Computed values

1. K2VCl3F [Immm, No. 71], antiferromagnetic order between adjacent (110) planes: PBEsol largest local magnetic moment (spin contribution) 2.077 Bohr magnetons, energy difference E − EFM (reference initialized as FM) -70.53 meV per V atom
2. MnAuF6 [R-3]: HSE06 largest local magnetic moment (spin contribution) 2.945 Bohr magnetons
3. MnPdPtO6 [P-31c, No. 163], in the ferromagnetic phase: revPBE0 largest local magnetic moment (spin contribution) 3.080 Bohr magnetons
4. CrSiO3 [Pmma]: rev-vdW-DF2 (remark: not the ground state) largest local magnetic moment (spin contribution) 3.576 Bohr magnetons
5. CsMnBr3 [P63/mmc, No. 194]: r²SCAN (remark: not the ground state) largest local magnetic moment (spin contribution) 4.599 Bohr magnetons, local orbital moment on the most magnetic species 0.013 Bohr magnetons [experimental value: ordered moment = 3.5 μB (CsNiCl3 type, for Mn, 4.5 K)]
6. BaPrAlO4 [Fmm2, No. 42]: r²SCAN (remark: doubtful: the cell isn't fully relaxed) largest local magnetic moment (spin contribution) 1.861 Bohr magnetons
7. Li3RuO4 [P2/c, No. 13]: WC largest local magnetic moment (spin contribution) 1.636 Bohr magnetons
8. Li2MgCoF6 [R3, No. 146]: BLYP largest local magnetic moment (spin contribution) 2.682 Bohr magnetons
9. CoIrF6 [R-3, No. 148]: HSE06 largest local magnetic moment (spin contribution) 2.725 Bohr magnetons
10. Ba2LaRuO6 [R-3], +1.5% biaxial strain in the (0001) plane, other dimensions held: PBEsol (remark: not the ground state) largest local magnetic moment (spin contribution) 1.680 Bohr magnetons, E(ε) − E(0) 6.301 meV/atom, average in-plane stress (σxx + σyy)/2 (tensile > 0) 4.223 GPa [experimental value: unstrained Ba2LaRuO6 (P-1): ordered moment = 1.96 μB (powder, for Ru, neutron diffraction)]
11. YAP (YAlO3), Mo substitutional on Al, 1 in every 8 substituted: HSE06 (remark: doubtful: differences from other cells or methods may come from unequal k-meshes, smearings or other settings) largest local magnetic moment (spin contribution) 1.808 Bohr magnetons
12. Na4NpO5 [I4/m]: HSE06 largest local magnetic moment (spin contribution) 0.994 Bohr magnetons
13. MoInO4 [Cmmm, No. 65]: PBEsol+SOC largest local magnetic moment (spin contribution) 0.897 Bohr magnetons, largest single-atom μ_orb (magnitude) 0.040 Bohr magnetons
14. SrNi [P63/mmc, No. 194], in the BaNi lattice: v2-sregTM largest local magnetic moment (spin contribution) 0.570 Bohr magnetons
15. K2MoOCl5 [I4mm, No. 107], uniaxial strain ∥ [100]: -3%: HSE06 largest local magnetic moment (spin contribution) 0.901 Bohr magnetons
16. TlFeF6 [R-3]: B3PW91 largest local magnetic moment (spin contribution) 4.317 Bohr magnetons